BiK2Rb in P-6m2, #187
functional: r2SCAN+rVV10
ab-plane effective electron mass: 0.14 m_0
electron m* (∥ c): 0.10 m_0

AgCoP in F-43m, on the lattice of RhCoP
functional: DFT (PBEsol)
lowest zone-center optical phonon frequency (negative if imaginary): 239.3 cm^-1

Ru5InSi4 in P4/mmm
functional: DFT (r2SCAN)
shear modulus μ: 89.7 GPa
E: 239 GPa
Poisson's ratio σ: 0.33
density ρ: 9.22 g cm⁻³
bulk modulus −V(∂P/∂V): 237 GPa
universal elastic anisotropy (AU): 1.3

VInO4 in Cmcm, #63, applied [010]–[001] shear of +2.25%
functional: DFT (r2SCAN)
remark: without LO-TO splitting
highest Γ-point phonon frequency: 943 cm^-1
lab value: unstrained VInO4 (Cmcm): highest zone-centre phonon = 918 cm⁻¹ (Raman)

a-In-Zn-O (cation ratio In:Zn = 77:23)
functional: r2SCAN+rVV10
remark: a learned potential made the glass
harmonic vibrational heat capacity per unit mass at 100 K: 0.176 J g⁻¹ K⁻¹
harmonic vibrational heat capacity per unit mass at 150 K: 0.253 J g⁻¹ K⁻¹
harmonic vibrational heat capacity per unit mass at 200 K: 0.310 J g⁻¹ K⁻¹
harmonic vibrational heat capacity per unit mass at 250 K: 0.351 J g⁻¹ K⁻¹
harmonic vibrational heat capacity per unit mass at room temperature: 0.380 J g⁻¹ K⁻¹
harmonic vibrational heat capacity per unit mass at 400 K: 0.415 J g⁻¹ K⁻¹

PuIBrCl in Imm2
functional: r2SCAN+rVV10
in-plane effective mass of holes: 7.0 m_0
effective hole mass for density of states calculations: 7.1 m_0
effective density of states for holes at room temperature: 4.7e+20 cm^-3
splitting between the top valence band and the next same-spin band: 0.09 eV
depth of the opposite-spin valence-band top below the VBM: 1.32 eV

ordered ZnS0.2Se0.8 in I4/mmm, #139
functional: MACE-MPA-0 (machine-learned potential)
remark: without LO-TO splitting
highest Γ-point phonon frequency: 241 cm^-1

YFe2O5 in Pmmn
functional: r2SCAN+U
heat of formation: -2.19 eV atom⁻¹